Technetium has an ionization energy of 7.12 eV. The ionization energy of sodium is 5.14 eV. For yttrium, the ionization energy is 6.22 eV. Molybdenum's ionization energy is 7.09 eV. Erbium's ionization energy is 6.11 eV. The ionization energy of titanium is 6.83 eV.